Crystal	Symmetry	Case	Functional	Remark	Result	lab value
cubic Sr2AlSbO6	Fm-3m	-	r2SCAN meta-GGA	-	bulk modulus 177 GPa	-
LiNiPO4	Pnma	-	r2SCAN+D3	-	spin moment of Ni 1.67 μB	ordered moment 2.2 μB (olivine, for Ni)
monoclinic Hf2AuAl2	C2/m	-	r2SCAN meta-GGA	-	interband ε2 (3 eV) 11; interband ε2 (5 eV) 11	-
monoclinic AgZnBi	C2/m	-	r2SCAN meta-GGA	-	lattice constant a 8.116 Å; lattice constant b 4.590 Å; lattice constant c 8.139 Å; density 9.298 g/cm³; mean distance to the nearest neighbour 2.754 Å; β of the conventional cell 115.8 °	-
hexagonal Ca2In	P6_3/mmc	-	r2SCAN meta-GGA	metallic, and in good metals electrons carry most of the heat	bulk over shear modulus 2.17; longitudinal sound speed 3.82 km/s; transverse sound speed 2.04 km/s; mean sound speed 2.28 km/s; Debye temperature 214 K; minimum lattice thermal conductivity 0.44 W/(m K)	-
monoclinic ordered Mg0.5Cd0.5O	Cm	N_O center, on the 2a site, fractional coordinates 0.31, 0, 0.46	r2SCAN with HSE06 band edges	-	transition level above valence band (+1/0) 0.84 eV; transition level below conduction band (+1/0) 1.58 eV; transition level above valence band (0/-1) 2.11 eV; transition level below conduction band (0/-1) 0.31 eV	-
rhombohedral Na2InNpCl6	R3	-	r2SCAN+U	-	energy above hull 46 meV/atom; density 3.46 g/cm³	-
Rb3TaS6	P21	-	rev-vdW-DF2	-	formation energy -1.02 eV/atom	-
trigonal Cs2ReF6	P-3m1	-	r2SCAN shifted to the HSE06 gap	-	refractive index at long wavelengths 1.55; electronic permittivity 2.42; refractive index at 589 nm 1.57; birefringence at long wavelengths 0.019; birefringence at 589 nm 0.020; Abbe number 74	-
tetragonal TiTa2Si2	P4/mbm	-	r2SCAN meta-GGA	-	mean Bader charge (Ti) 1.23 e; mean Bader charge (Ta) 0.72 e; mean Bader charge (Si) -1.33 e	-
tetragonal YRh2IrC	P4/mmm	-	r2SCAN meta-GGA	-	plasma frequency 1.83 eV; rms Fermi velocity 3.58 ×10⁵ m/s; resistivity times mean free path 68.3 ×10⁻¹⁶ Ω m²; lowest plasma frequency 1.75 eV; highest plasma frequency 1.87 eV; resistivity times mean free path along best axis 58.3 ×10⁻¹⁶ Ω m²	-
tetragonal Hf2PdGa	P4/mmm	-	r2SCAN meta-GGA	-	unscreened plasma energy of free electrons 4.47 eV; least unscreened plasma energy over polarisations 3.85 eV; lowest plasmon 14.66 eV; plasmonic quality −ε1/ε2 at 633 nm 0.01; sunlight absorbed by an opaque piece 42 %; daylight through a 10 nm film 24 %	-
RbAgMoBr6	C2/c	-	r2SCAN+U+rVV10	-	energy above hull 73 meV/atom; density 4.12 g/cm³	-
tetragonal Ag2CuAsS4(001) surface	I-4	Ag (out of AgCu) termination above 2 S, from the bulk band edges	HSE06 hybrid DFT	-	surface ionization energy 5.52 eV	-
rhombohedral Mg2LaAu4Zn(10-10) surface	R-3m	thickness t = 6.5 Å	r2SCAN meta-GGA	-	surface energy 1.02 J/m2	-
anatase TiO2	-	migration of the W_Ti–v_Ti pair, q = -2	HSE06 hybrid DFT	-	migration barrier (along [1 0 0]) 2.90 eV; top of the highest hop in which the guest moves 2.40 eV	-
rhombohedral ordered MgTe0.25Se0.75	R3m	p-type conduction	r2SCAN + spin-orbit coupling	-	Seebeck coefficient at 900 K (doping 1e+18 per cm³) 556 μV/K; Seebeck coefficient at 900 K (doping 1e+19 per cm³) 358 μV/K; Seebeck coefficient at 900 K (doping 1e+20 per cm³) 166 μV/K; Seebeck coefficient at 900 K (doping 1e+21 per cm³) 70 μV/K	-
Ra3Sb2S8	P-3m1	-	r2SCAN+rVV10	-	electron mass (in the ab plane) 0.36 m_e; electron mass (along c) 1.2 m_e	-
tetragonal Al2TeSe4(101) surface	I4/m	Se termination above Al, Se and Te, from the bulk band edges	r2SCAN+rVV10	-	surface electron affinity 4.23 eV	-
CaBiInBr6	P-31c	-	r2SCAN+rVV10	-	formation energy -1.28 eV/atom	-
SrLaCuTeSe2	Cmcm	-	r2SCAN+rVV10 shifted to the HSE06 gap	-	refractive index at long wavelengths 2.59; electronic permittivity 6.70; refractive index at 589 nm 2.86; birefringence at long wavelengths 0.106; birefringence at 589 nm 0.118; onset of direct absorption at 1 per μm 2.38 eV	-
tetragonal ZnInGaTe4	I-4	-	r2SCAN, harmonic	-	top of the phonon spectrum by r2SCAN 218 cm⁻¹; lowest phonon among the waves that double the cell (negative if imaginary) by r2SCAN 32 cm⁻¹; ratio of the lowest phonon gap's upper edge to its lower (1 if there is no gap) by r2SCAN 1.12; root-mean-square displacement of In along one axis at 0 K by r2SCAN 0.0428 Å; mean frequency of In's vibrations by r2SCAN 117 cm⁻¹; mean force constant of In by r2SCAN 115 N/m	-
Mg2ScSbO6	R3	holes	HSE06 + spin-orbit coupling	-	Seebeck coefficient at 600 K (doping 1e+18 per cm³) 867 μV/K; Seebeck coefficient at 600 K (doping 1e+19 per cm³) 669 μV/K; Seebeck coefficient at 600 K (doping 1e+20 per cm³) 470 μV/K; Seebeck coefficient at 600 K (doping 1e+21 per cm³) 274 μV/K	-
triclinic Li2Na2ZrS3Se	P1	-	GGA-PBEsol	doubtful: it relaxed to a cell whose proportions differ from the given one's by over 8%	static dielectric constant 7.0	-